GW (G0W0@r2SCAN) predicts that ordered Ga₀.₂₅Al₀.₇₅N (space group Pm) has a calculated Eg^dir of 5.53 eV, a quasiparticle weight at the valence band maximum of 0.80, a quasiparticle renormalization factor Z at the CBM of 0.83, a calculated energy gap including spin-orbit interaction of 5.52 eV and a calculated direct gap Eg,dir with spin-orbit coupling included of 5.52 eV. When Ga0.25Al0.75N (alloy, wurtzite, P63mc) is measured, the band gap is 5.25 eV (film, 300 K, deep-UV photoluminescence). When Ga0.25Al0.75N (alloy, P63mc) is measured, the band gap is 5.2 eV (film, doped, 295 K, photoluminescence). r2SCAN meta-GGA predicts that B27 CuY(001) surface (CuY-terminated, with CuY beneath) has a Δz of surface Cu (positive away from the slab center) of -0.18 angstrom and a Δz of surface Y (positive away from the slab center) of -0.11 angstrom.